When SrRh2SiGe in I4mm is calculated with r2SCAN, the lattice constant a is 4.152 Å and the lattice constant c is 10.73 Å.
When the (001) facet of LaRu2Si2 in I4/mmm (outermost layer a half layer of La, subsurface Si) is calculated with r2SCAN, the work function is 2.00 eV.
We ran r2SCAN on La2NiPt3As4 in P-4m2 and found that its resistivity times mean free path along worst axis is 64.4 ×10⁻¹⁶ Ω m².
We ran Boltzmann equation in the hybrid HSE06 on beta-Y2Si2O7 and found that its share of the lattice thermal conductivity that is tunnelling between modes at 300 K by the Boltzmann equation in HSE06 is 3.00 %, its ratio of the best direction's lattice thermal conductivity to the worst's at 300 K by the Boltzmann equation in HSE06 is 1.59, its lattice thermal conductivity in its worst direction at 300 K by the Boltzmann equation in HSE06 is 7.30 W/(m K), its mean width of the phonons, as a share of their frequency, at 300 K by the Boltzmann equation in HSE06 is 1.58 %, its mean lattice thermal conductivity at 300 K by the Boltzmann equation in HSE06 is 9.41 W/(m K) and its mean lattice thermal conductivity in HSE06 at 300 K in grains of 20 nm is 3.81 W/(m K). As measured, it has a thermal conductivity of 6.5 W/(m K) (polycrystal, 295 K, TDTR on single grains).
When Y2SnSe in I41/amd is calculated with r2SCAN+rVV10, the mean Bader basin volume (Y) is 16.8 Å³, the mean Bader basin volume (Sn) is 40.9 Å³ and the mean Bader basin volume (Se) is 33.5 Å³.
When NbWSi4 in C2/m is calculated with r2SCAN, the mean Bader charge (Nb) is 0.89 e, the mean Bader charge (W) is 0.13 e and the mean Bader charge (Si) is -0.26 e.
When In2Ga2AsSb3 in R-3m is calculated with r2SCAN, the bulk modulus is 61 GPa.
When CaAu8Bi3 in R3m is calculated with r2SCAN, the resistivity times mean free path along worst axis is 38.4 ×10⁻¹⁶ Ω m².
When Bi2SeS2 in Pnma is calculated with HSE06+D3, the energy of formation is -0.43 eV per atom.
We ran r2SCAN+rVV10 with HSE06 band edges on hexagonal BN(0001) with a cubic TiN(100) overlayer (remark: this method failed a lab check: a barrier's change between two metals on one substrate) and found that its electron barrier is 1.40 eV and its hole barrier is 4.12 eV.
When Mg2S2Cl3 in P-1 is calculated with derived from HSE06, and from the study of self-trapping (r2SCAN+rVV10, with the carrier's self-interaction removed), with any spin-orbit correction, the theoretical band gap, with any spin-orbit shift, less the depth of the self-trapped hole's level is 1.60 eV.
When the (11-20) surface of CaCuSb in P63/mmc (4.4 Å film) is calculated with r2SCAN, the surface energy is 0.88 J/m².
When TiTe3 in P21/m ([100] axis strained uniaxially by +3%) is calculated with r2SCAN+rVV10, the density of states within about 0.2 eV of the Fermi level is 0.329 states/eV per atom.
When MnTi3Se6 in R-3 is calculated with r2SCAN+rVV10, the bulk modulus is 54 GPa.
We ran PBEsol on ZnSbS in Pmn21 (cell parameters taken from CoSbS) and found that its density of states within about 0.2 eV of the Fermi level is 0.331 states/eV per atom, its Drude plasma energy (mean over directions) is 5.275 eV and its resistivity times mean free path, ρλ (mean over directions) is 13.64 10⁻¹⁶ Ω m².
We ran r2SCAN on Zr5TaRh6 in C2/m and found that its elastic constant (C44) is 79.1 GPa, its elastic constant (C55) is 45.0 GPa, its elastic constant (C66) is 95.9 GPa, its elastic constant (C15) is 8.2 GPa, its elastic constant (C25) is -5.3 GPa and its elastic constant (C35) is 0.1 GPa.
We ran SOGGA on Hf2Ti2C3 in C2/m and found that its volume is 12.7 Å³ per atom.
We ran r2SCAN+rVV10 on brannerite-type MgV2O6 and found that its net moment is 0.00 μB per atom.
We ran r2SCAN on Sr2CaPt2 in Immm and found that its resistivity times mean free path along worst axis is 39.0 ×10⁻¹⁶ Ω m².
When Zr2Pd4Cu3 in C2/m is calculated with r2SCAN, the reflectance (450 nm) is 52 %, the reflectance (550 nm) is 51 %, the reflectance (633 nm) is 50 % and the reflectance (650 nm) is 51 %.
When interstitial Li in fibrous red P in P-1 (in the growth that favours it most) is calculated with r2SCAN+rVV10 with HSE06 band edges, the formation energy with Fermi level in mid gap is 0.18 eV.
When electrons in the conduction band of Ba2WO3F4 in Cc is calculated with HSE06+SOC, the highest power factor over relaxation time (300 K) is 16 ×10¹⁰ W/(m K² s), the highest power factor over relaxation time (600 K) is 25 ×10¹⁰ W/(m K² s) and the highest power factor over relaxation time (900 K) is 32 ×10¹⁰ W/(m K² s).
When hole transport in MgZnSe2 in Pmc21 is calculated with HSE06+SOC, the highest power factor over relaxation time (300 K) is 7.0 ×10¹⁰ W/(m K² s), the highest power factor over relaxation time (600 K) is 19 ×10¹⁰ W/(m K² s) and the highest power factor over relaxation time (900 K) is 34 ×10¹⁰ W/(m K² s).
When hole transport in SrScSi4N7 in P63mc is calculated with r2SCAN+SOC, the highest power factor over relaxation time (300 K) is 21 ×10¹⁰ W/(m K² s), the highest power factor over relaxation time (600 K) is 31 ×10¹⁰ W/(m K² s) and the highest power factor over relaxation time (900 K) is 39 ×10¹⁰ W/(m K² s).